- Ag6Mo10O33 in P-1, No. 2, Cd incorporated on the Ag sublattice, 2i position, fractional coordinates 0.49, 0.45, 0.76: r²SCAN with HSE06 band edges (remark: further charges may be stable) 0–0 transition energy for hole capture starting from charge state 0 2.35 eV, d_FC (hole capture, initial charge state 0) 0.58 eV, average phonon energy for hole capture in charge state 0 81 meV, classical NMP hole-capture barrier (initial charge state 0) 1.37 eV, peak photon energy emitted if hole capture by the 0 charge state is radiative 1.78 eV, free-to-bound emission linewidth at room temperature (hole capture in charge state 0) 0.53 eV
- ThOsH6 in R-3m: DFT (r2SCAN) principal EFG component V_zz at the Th site 14.5 ×10²¹ V/m², EFG asymmetry parameter η at the Th site 0.00, unsigned quadrupole coupling constant (QCC) of Th 1090 MHz, highest ν_NQR(Th) 327 MHz, principal EFG component V_zz at the H site 1.11 ×10²¹ V/m², EFG asymmetry parameter η at the H site 0.37
- Ba8Sr8Y8Al5Si3O37N3 in P1, No. 1, site: Y1: PBEsol ΔSCF, scaled to measurement estimated lowest 4f→5d absorption energy of Ce³⁺ 2.38 eV
- YInGeS4 in P21, No. 4: r²SCAN+rVV10 average Bader volume of Y 14.7 Å³, average Bader volume of In 28.8 Å³, average Bader volume of Ge 12.1 Å³, average Bader volume of S 28.9 Å³
- NaNdSe2 in R-3m, at 300 K: r²SCAN+rVV10 median mean free path (MFP) of heat-conducting phonons 20 nm, median speed of heat-carrying phonons 1.8 km/s, thermal-conductivity-weighted median phonon lifetime 11 ps
- Ba3Hf2O7 in I4/mmm, No. 139: DFT (r2SCAN) nearest-neighbour bond length d(Hf–O) 2.08 angstrom, nearest-neighbour bond length d(Ba–O) 2.66 angstrom
- KErS2 in R-3m, No. 166: hybrid DFT (HSE06) (remark: 4f levels left out) calculated lowest direct bandgap 4.09 eV
- SiGe(110) contacted by YTe: r²SCAN with HSE06 band edges (remark: this method failed its lab check) n-type Schottky barrier height 0.80 eV, p-type Schottky barrier height 0.24 eV
- Sn2BiTe in I41/amd, No. 141: r²SCAN+rVV10 resistivity–mean free path product along the worst axis 15.2 ×10⁻¹⁶ Ω m²
- HfSiGe2 in Amm2, No. 38: hybrid DFT (HSE06) (remark: doubtful: it includes the strain energy of another functional's geometry) E_f 0.33 eV/atom
- Y2NiAg in Amm2, No. 38: DFT (r2SCAN) average Bader charge of Y 1.54 e, average Bader charge of Ni -1.53 e, average Bader charge of Ag -1.56 e
- Ti5Mo3 in Pmm2, No. 25: DFT (r2SCAN) bulk modulus B 150 GPa
- ScHfB4 in Immm, No. 71: DFT (r2SCAN) R at λ = 450 nm 47 %, R at λ = 550 nm 42 %, R at λ = 633 nm 36 %, R at λ = 650 nm 35 %
- ordered Ga0.5Al0.5N in P3m1, No. 156: DFT (r2SCAN) specific heat (300 K) 0.526 J/(g K)
- SeO2 in Pmc21, No. 26, +2% biaxial strain in (010), no Poisson relaxation: DSH calculated E_g^dir 6.623 eV, optical transition energy (median) 10.26 eV
- ThCr2Si2-type BaRh2As2, +1% [001] uniaxial strain: DFT (r2SCAN) cell parameter a 4.042 angstrom, lattice parameter c 13.16 angstrom, density 7.612 g/cm^3, mean nearest-neighbour (NN) spacing 2.646 angstrom, shortest As–neighbor distance in the first coordination shell 2.448 angstrom, longest As–X distance (X = first-shell neighbor) 2.448 angstrom [lab value: unstrained BaRh2As2 (tetragonal ThCr2Si2 type, I4/mmm): a = 4.056, c = 12.797 Å (293 K, single crystal X-ray diffraction)]
- Mg2Pd3P2 in C2/m, No. 12: DFT (r2SCAN) unscreened intraband plasma energy 3.78 eV, minimum unscreened ħω_p over polarizations 2.99 eV, lowest plasmon energy 17.27 eV, −Re(ε)/Im(ε) at a wavelength of 633 nm 0.05, solar-weighted absorptance of an optically thick sample 47 %, T_lum (film thickness 10 nm) 34 %
- K4B10O15(OH)4 in C2/c, No. 15, Cl incorporated on the O sublattice, Wyckoff site 8f, x = 0.02, y = 0.21, z = 0.63: DD-RSH-CAM ε(1+/1-) − E_v 7.16 eV, E_c − ε(1+/1-) 2.85 eV
- BiAlS3 in P21/c, (001) surface, ending in S over Al: r²SCAN+rVV10 calculated surface band gap 2.21 eV
- AgCuBr6 in P-1, No. 2: hybrid DFT (HSE06) calculated lowest direct bandgap 1.22 eV
- BaCaSn2 in Cmcm: DFT (r2SCAN) 44 component of the elastic stiffness tensor in Voigt notation 15.2 GPa, 55 component of the elastic stiffness tensor in Voigt notation 32.9 GPa, 66 component of the elastic stiffness tensor in Voigt notation 24.7 GPa
- Rb4U3PuS12 in Im-3m, No. 229: r²SCAN+rVV10 total magnetic moment per atom 0.00 μB/atom
- As2SeS2 in P21/c, No. 14, electrons in the conduction band: r²SCAN+SOC thermoelectric power at room temperature and a carrier density of 1e+18 cm⁻³ -451 μV/K, thermoelectric power at room temperature and a carrier density of 1e+19 cm⁻³ -257 μV/K, thermoelectric power at room temperature and a carrier density of 1e+20 cm⁻³ -94 μV/K
- (11-20)-oriented Ag3Au3Ge4Si6P12 surface in R3m, No. 160: DFT (r2SCAN) (remark: may be polar) specific surface energy 0.96 J/m²